{"compound": "Ga6Ir4Y", "space_group": "I-42m, no. 121", "method": "HSE", "electronic density of states near the Fermi level (within about 0.4 eV) [states/eV per atom]": 0.442}
{"compound": "Au2InMg4", "space_group": "R-3m, no. 166", "system": "neutral vacant magnesium site (10-fold site), supercell of 28 atoms", "method": "MS1", "electronic density of states near the Fermi level (within about 0.4 eV) [states/eV per atom]": 0.323}
{"compound": "CaLaSi4", "space_group": "I-4m2, no. 119", "method": "r²SCAN", "bulk modulus K [GPa]": 74}
{"compound": "B4CaCr3O12", "space_group": "R32, no. 155", "method": "r²SCAN+U", "elastic stiffness C11 [GPa]": 381, "elastic stiffness C12 [GPa]": 160, "elastic stiffness C13 [GPa]": 109, "elastic stiffness C33 [GPa]": 211, "elastic stiffness C44 [GPa]": 68.0, "elastic stiffness C14 [GPa]": 35.4}
{"compound": "Ir2MoTi3", "space_group": "Cmmm, no. 65", "system": "(100) surface plane, 10.9 Å thick", "method": "GGA-PBEsol", "surface formation energy [J m⁻²]": 2.71}
{"compound": "MnNbP2", "space_group": "Pnma, no. 62", "method": "r²SCAN", "mean atomic volume [Å³ per atom]": 14.7}
{"compound": "TiAlO3", "space_group": "R-3", "system": "+1% biaxial strain in the (0001) plane", "method": "MACE-MPA-0 (machine-learned potential)", "mean atomic volume [Å³ per atom]": 9.8}
{"compound": "Cu3MnO6", "space_group": "Cmmm, no. 65", "method": "HSE", "calculated Eg (direct) [eV]": 1.09}
{"compound": "SnTi6Zn", "space_group": "P-6m2, no. 187", "method": "r²SCAN", "site magnetic moment (max.) [μ_B]": 0.39, "saturation magnetisation μ_0M_s [T]": 0.01, "spin polarization ratio at the Fermi energy (absolute value) [%]": 4}
{"compound": "SbZr2", "space_group": "P-62m, no. 189", "method": "r²SCAN", "lightness (L*)": 78, "redness (a*)": 6, "colour coordinate b*": 17, "chroma C*": 18}
{"compound": "F4LiMn", "space_group": "I41md, no. 109", "method": "r²SCAN + SOC", "anisotropy constant K [MJ/m³]": -0.86, "magnetic anisotropy ΔE [meV per magnetic atom]": -0.36, "spin contribution to the magnetization [T]": 0.70}
{"compound": "matlockite-type NdOCl(001)/cubic BaSnO3(100) heterojunction", "method": "r²SCAN+rVV10 with HSE06 band edges", "remark": "4f levels left out", "VBM of NdOCl relative to BaSnO3 [eV]": -2.01, "CBM of NdOCl relative to BaSnO3 [eV]": 1.34}
{"compound": "FeNbO6Pb2", "space_group": "Fm-3m, no. 225", "system": "ε_[110] = +2.4%, uniaxial", "method": "r²SCAN", "remark": "not the ground state", "mean atomic volume [Å³ per atom]": 12.9}
{"compound": "Cu3NbTaTi3", "space_group": "P4mm, no. 99", "method": "GGA-PBEsol", "remark": "without LO-TO splitting", "ω_max(Γ) [cm-1]": 290}
{"compound": "CdIr2Sn2", "space_group": "P-3m1, no. 164", "system": "(0001) biaxial strain, ε = +3%", "method": "HSE", "remark": "without LO-TO splitting", "ω_max(Γ) [cm-1]": 211}
{"compound": "CoRhZr6", "space_group": "I4/mmm, no. 139", "method": "r²SCAN", "average QTAIM atomic volume of Zr [Å3]": 19.5, "average QTAIM atomic volume of Co [Å3]": 19.0, "average QTAIM atomic volume of Rh [Å3]": 24.2}
{"compound": "Ag2Se3Zn2", "space_group": "I-4m2, no. 119", "method": "r²SCAN+rVV10", "magnetic moment [Bohr magnetons per atom]": 0.00}
{"compound": "Sc2O2S", "space_group": "P63/mmc", "system": "interstitial O", "method": "HSE", "remark": "further charges may be stable", "(0/2-) transition level above the valence band [eV]": 1.55, "(0/2-) transition level below the conduction band [eV]": 1.64}
{"compound": "CrO6Sc3", "space_group": "R-3, no. 148", "method": "optB88-vdW", "formation energy from the elements [eV atom⁻¹]": -3.46}
{"compound": "2D heterostructure SiH/WSTe", "method": "r²SCAN+rVV10", "binding energy Eb [meV/Å^2]": 10.15, "interfacial distance [angstrom]": 3.002, "interface dipole Δ [eV]": 0.009}
{"compound": "Ga2NbTi", "space_group": "P4/mmm, no. 123", "method": "PET-OMAD-S (machine-learned potential)", "formation energy from the elements [eV atom⁻¹]": -0.42}
{"compound": "ferroelectric orthorhombic O2Zr", "lab value": "O2Zr (P21/c): bulk modulus = 159 GPa (powder, 298 K, synchrotron X-ray diffraction under hydrostatic pressure)", "method": "r²SCAN", "bulk modulus K [GPa]": 205}
{"compound": "cryolite (AlF6Na3)", "method": "RPBE", "calculated E_gap [eV]": 6.63}
{"compound": "Cl8Co2TlY", "space_group": "R-3, no. 148", "method": "HSE", "maximum magnitude of the atomic-sphere moment μ(Co) [μ_B]": 2.57}
{"compound": "hexagonal CW", "system": "W 4f, reference: tungsten, in space group 229", "method": "r²SCAN", "electron binding energy with the Fermi level taken as zero [eV]": 31.38, "core-level shift [eV]": -0.02, "initial-state component of the XPS chemical shift [eV]": -0.19, "final-state relaxation component of ΔBE [eV]": 0.18}
{"compound": "C5Si3Ti2", "space_group": "R3m, no. 160", "method": "r²SCAN", "remark": "without LO-TO splitting", "ω_max(Γ) [cm-1]": 858}
{"compound": "FrO4Pu", "space_group": "P4/mmm, no. 123", "method": "r²SCAN shifted to the HSE06 gap", "long-wavelength refractive index": 2.26, "high-frequency relative permittivity": 5.09, "refractive index at 589 nm": 2.49, "optical anisotropy Δn in the long-wavelength limit": 0.262, "birefringence at a wavelength of 589 nm": 0.515, "absorption threshold for vertical transitions at α = 1 μm⁻¹ [eV]": 2.70}
{"compound": "Mg2C3", "space_group": "Pnnm", "system": "C vacancy, site 4g at 0.21 0.88 0", "method": "r²SCAN with HSE06 band edges", "number of singly occupied orbitals in the +2 charge state": 0.00, "number of singly occupied orbitals in the +1 charge state": 1, "number of singly occupied orbitals in the 0 charge state": 0.00}
{"compound": "B4GeO7", "space_group": "Pmn21, no. 31", "system": "for T = 600 K", "method": "r²SCAN", "frequency at 50% cumulative lattice thermal conductivity for 100 nm grains [cm-1]": 157, "frequency at 90% cumulative lattice thermal conductivity for 100 nm grains [cm-1]": 616}
{"compound": "MnS4Y2", "space_group": "Cmc21, no. 36", "system": "(100) surface plane, terminated by MnS4Y2 over MnS4Y2", "method": "r²SCAN", "energy of occupied surface states above the valence band maximum [eV]": 0.15, "azimuthally averaged tensile surface stress [N/m]": 0.6}
{"compound": "Ni3P", "space_group": "I-4", "lab value": "formation enthalpy = -220 kJ/mol", "method": "r²SCAN+rVV10", "formation energy from the elements [eV atom⁻¹]": -0.45}
{"compound": "Ba2La2NiO12Te2", "space_group": "R-3, no. 148", "method": "r²SCAN+U", "remark": "without LO-TO splitting", "ω_max(Γ) [cm-1]": 720}